Measurements on unstrained Zn3As2 (I41/acd) find a band gap of 1.0 eV. When cubic zinc arsenide (space group Ia-3) (-2% (001) biaxial strain) is calculated with B3LYP (remark: doubtful: the step to a band edge, which was taken from another method's bands, may not hold here), the calculated min. direct gap is 1.095 eV.